Calculated properties

Within HSE06, β-Ga2Se3 (Cc) is found to have a magnetic moment of 0.0 μB per atom.
dilithium cyanamide (I4/mmm, No. 139) ((001) biaxial strain, ε = -1.5%) was studied in PET-MAD-S 1.6 (machine-learned potential), where its volume equals 11 Å³ per atom. Experimentally, unstrained Li2CN2 (I4/mmm) has a volume of 11.78 Å³/atom (diffraction).